compound, space group, experimental value, theory, mean linear thermal expansion coefficient at 300 K [10⁻⁶/K], mean Grüneisen parameter at 300 K, heat capacity at constant pressure at 300 K [J/(mol K)], entropy at 298.15 K [J/(mol K)]
Y3TiB8, P6/mmm, -, PET-OMAD-S (machine-learned potential), 5.631, 1.137, 206.2, 162.5
ilmenite-type magnesium metagermanate (MgGeO3), -, "linear thermal expansion coefficient = 7.77 10⁻⁶/K (333 K, X-ray powder diffraction); MgGeO3 (phase not stated): standard entropy = 70.5 J/(mol K) (298 K)", PBEsol, 7.494, 1.300, 90.30, 71.20
zirconium silicon sulfide (ZrSiS), P4/nmm, -, r2SCAN, 7.911, 1.450, 66.45, 69.21
CuAgAl2Se4, I-4, -, PBEsol, 5.572, 0.669, 185.12, 285.28